Calculations on CaZnOS (space group Cmc21) with r2SCAN + spin-orbit coupling yield a bandgap (r2SCAN, SOC included) of 3.25 eV. Experimentally, CaZnOS (P63mc) has an optical gap of 4.5 eV (the peak of the host exciton's band, not its onset, at 10 K, by luminescence excitation spectroscopy, on a powder).
Calculations on PdGeTeS2 (space group C2/m) with r2SCAN + spin-orbit coupling yield a bandgap (r2SCAN, SOC included) of 1.09 eV.